{"compound": "LaC₂BrO₆", "space_group": "C2/c", "method": "DFT (r2SCAN)", "V_zz at the Br nucleus [×10²¹ V/m²]": 143, "η_Q(Br)": 0.01, "Br quadrupolar coupling magnitude [MHz]": 1064, "highest-frequency Br NQR line [MHz]": 532}
{"compound": "GeSb2Se4", "space_group": "R-3m", "system": "(10-110) surface, ending in Se over Sb, from the bulk band edges", "method": "hybrid DFT (HSE06)", "conduction band minimum below the vacuum level [eV]": 4.15}
{"compound": "ZrTe₅", "space_group": "Cm", "method": "r²SCAN and r²SCAN+rVV10", "remark": "signs depend on the cell's orientation", "EO coefficient r33 [pm/V]": 1.48, "EO coefficient r13 [pm/V]": 0.96, "EO coefficient r23 [pm/V]": 0.95, "EO coefficient r31 [pm/V]": 0.07}
{"compound": "CaZnPb", "space_group": "P63/mmc", "method": "DFT (r2SCAN)", "plasma frequency ω_p [eV]": 1.52, "Fermi velocity v_F (rms) [×10⁵ m/s]": 5.65, "resistivity–mean free path product (ρλ) [×10⁻¹⁶ Ω m²]": 128, "lowest Drude plasma frequency [eV]": 0.78, "ω_p,max [eV]": 1.78, "resistivity scaling figure of merit ρλ for the best axis [×10⁻¹⁶ Ω m²]": 96.7}
{"compound": "ordered SnSe₀.₇₅Te₀.₂₅", "system": "isolated sheet", "method": "hybrid DFT (HSE06)", "calculated energy gap [eV]": 1.44}
{"compound": "SnRhS", "space_group": "P2₁/c", "method": "DFT (r2SCAN)", "band gap pressure coefficient [meV/GPa]": 0.1, "calculated band gap volume deformation potential [eV]": -0.01, "calculated V(∂E_g^dir/∂V) [eV]": -1.99, "bulk modulus −V(∂P/∂V) [GPa]": 126}
{"compound": "AlGaAs₂ (112) (P4̄m2) [zincblende (110)] with an AlAs (110) (F4̄3m) overlayer, lattice match 4", "method": "r²SCAN+rVV10 with HSE06 band edges", "remark": "this method missed its lab check", "valence band lineup (AlAs measured from AlGaAs₂) [eV]": -0.30, "conduction band lineup (AlAs measured from AlGaAs₂) [eV]": -0.07}
{"compound": "FePdSbO6", "space_group": "P-31c", "method": "r²SCAN+U", "bulk-to-shear modulus ratio": 2.01, "longitudinal elastic wave velocity (v_l) [km/s]": 6.99, "transverse sound velocity [km/s]": 3.82, "Debye-averaged speed of sound [km/s]": 4.26, "Debye temperature (Θ_D) [K]": 573, "κ_ph,min [W/m·K]": 1.7}
{"compound": "Zn₂P₂S₆", "space_group": "C2/m", "method": "DFT (r2SCAN)", "lattice parameter a [angstrom]": 5.975, "b lattice parameter [angstrom]": 10.352, "c-axis lattice parameter [angstrom]": 7.023, "lattice angle β [°]": 106.40, "lab value": "a = 5.97 Å (on the paper's own axes)"}
{"compound": "La2WO5(O2)", "space_group": "P21", "method": "r²SCAN+rVV10", "ρ_calc [g cm⁻³]": 7.43, "energy relative to competing phases [meV atom⁻¹]": 130, "atomisation energy per atom [eV/atom]": 6.54}
{"compound": "3C-SiC", "system": "interstitial Cu diffusion, charge state +1", "method": "RPA+ on r²SCAN's orbitals", "remark": "this method missed its lab check", "3D migration barrier [eV]": 1.71}
{"compound": "Cu₂BeBr₂Cl₂", "space_group": "Fmm2", "method": "DFT (LDA)", "remark": "doubtful: it includes the strain energy of another functional's geometry", "energy of mixing ΔE_mix (reference states: BeCu₂Cl₄ and BeCu₂Br₄, both in space group I4̄2m) [meV atom⁻¹]": 2.468}
{"compound": "SnCo₄", "space_group": "R3̄m", "method": "DFT-PBEsol", "remark": "doubtful", "c-axis lattice parameter [angstrom]": 29.30}
{"compound": "ScGa6Al", "space_group": "P4/mmm", "method": "DFT (r2SCAN)", "average net Bader charge per Sc atom [e]": 1.43, "average net Bader charge per Ga atom [e]": -0.37, "average net Bader charge per Al atom [e]": 0.81}
{"compound": "Rh₅Nb₄Ti", "space_group": "P4/mmm", "method": "DFT (r2SCAN)", "N(E_F) [per eV per atom]": 0.73}
{"compound": "MoSeS", "space_group": "P3̄m1", "system": "F substitutional on S (FS)", "method": "r²SCAN+rVV10 with HSE06 band edges", "trap level E_t − E_v (0/1+) [eV]": 0.53, "trap depth E_c − E_t (0/1+) [eV]": 0.77}
{"compound": "SnY₁₂Si₄S₂₈", "space_group": "P1", "method": "DFT (r2SCAN)", "compression modulus [GPa]": 69}
{"compound": "InGdBa₂Se₅", "space_group": "Cmc2₁", "method": "r²SCAN+rVV10", "remark": "without LO-TO splitting", "ω_max(Γ) [1/cm]": 248}
{"compound": "Ga₃CuPd₄Y₂", "space_group": "P4̄m2", "method": "DFT (r2SCAN)", "remark": "metallic, and in good metals electrons carry most of the heat", "bulk-to-shear modulus ratio": 4.80, "longitudinal elastic wave velocity (v_l) [km/s]": 4.35, "transverse sound velocity [km/s]": 1.76, "Debye-averaged speed of sound [km/s]": 1.99, "Debye temperature (Θ_D) [K]": 226, "κ_ph,min [W/m·K]": 0.64}
{"compound": "AlTa₂Hf₃C₂", "space_group": "P3m1", "method": "DFT (r2SCAN)", "D(E) averaged from about 0.2 eV below to about 0.2 eV above E_F [states/eV per atom]": 0.561}
{"compound": "LaErO3", "space_group": "Pnma", "method": "DFT (r2SCAN)", "volume per atom [Å^3/atom]": 14.9, "lab value": "volume 15.00 Å³/atom (diffraction)"}
{"compound": "VBaF₅", "space_group": "P2₁2₁2₁", "method": "r²SCAN+U", "maximum local spin magnetic moment μ_spin within a sphere [Bohr magnetons]": 1.50, "average spin splitting in the highest 1 eV of occupied states [eV]": 0.002, "average spin splitting in the lowest 1 eV of unoccupied states [eV]": 0.001, "energy of the most stable non-altermagnetic spin configuration with respect to the most stable altermagnetic one [meV per magnetic atom]": 0.1}
{"compound": "LiAgIn2Te4", "space_group": "I-4", "method": "PET-OMAD-S (machine-learned potential)", "compression modulus [GPa]": 33}
{"compound": "calcite-type ScBO3", "space_group": "R-3c, no. 167", "system": "Eu substituting for Sc", "method": "r²SCAN with HSE06 band edges", "ZPL for capture of a valence-band hole (initial charge state -1) [eV]": 4.27, "lattice relaxation energy for hole capture by the -1 charge state [eV]": 0.77, "average vibrational quantum for hole capture by a center of charge -1 [meV]": 80, "S (Huang–Rhys, lower bound) for h⁺ capture at q = -1": 9.6, "classical nonradiative hole-trapping barrier (defect charge -1 before capture) [eV]": 3.98, "peak emission energy E_em for hole capture at charge -1 (if radiative) [eV]": 3.50}
{"compound": "CaCd2TeO6", "space_group": "P21/c", "method": "r²SCAN shifted to the HSE06 gap", "RI (λ = 589 nm, ⊥ ab plane)": 1.97, "RI at 589 nm (along a)": 1.99, "refractive index n along [010] at λ = 589 nm": 1.99}
{"compound": "Hf₄CuS₈", "space_group": "F4̄3m", "method": "r²SCAN+rVV10, for the best-conducting or the mean polarisation", "lowest plasmon resonance energy (max-conductivity or avg. polarization) [eV]": 0.89}
{"compound": "In₄Ag₂Sr₃", "space_group": "C2/m", "method": "DFT (r2SCAN)", "elastic stiffness C11 [GPa]": 73.4, "elastic stiffness C12 [GPa]": 30.7, "elastic stiffness C13 [GPa]": 18.6, "elastic stiffness C22 [GPa]": 80.4, "elastic stiffness C23 [GPa]": 30.0, "elastic stiffness C33 [GPa]": 68.9}
{"compound": "Cu₂FeLa₆", "space_group": "P2₁/c", "method": "DFT (r2SCAN)", "net magnetization [μB/atom]": 0.00}
{"compound": "Dy6Co2Al", "space_group": "Immm", "method": "DFT (r2SCAN)", "volume per atom [Å^3/atom]": 24.2}
{"compound": "amorphous Al2O3", "system": "Si on O's site, mean over sites", "method": "hybrid DFT (HSE06)", "remark": "this method failed its lab check; a learned potential made the glass", "effective correlation energy U_eff at q = +1 [eV]": -0.28, "effective correlation energy U_eff at q = 0 [eV]": 1.56, "effective correlation energy U_eff at q = -1 [eV]": -0.65}
{"compound": "Zn₄Se₃SF₄", "space_group": "P1", "method": "DFT (r2SCAN)", "ρ_calc [g cm⁻³]": 4.062, "average nearest-neighbor distance [angstrom]": 2.061, "lattice parameter a [angstrom]": 5.934, "b lattice parameter [angstrom]": 6.328, "c-axis lattice parameter [angstrom]": 6.655, "mean nearest-neighbour (NN) distance of selenium for a coordination number of 3 [angstrom]": 2.401}
{"compound": "KSb₄F₁₃", "space_group": "I4̄", "method": "DFT (r2SCAN)", "remark": "without LO-TO splitting", "ω_max(Γ) [1/cm]": 578}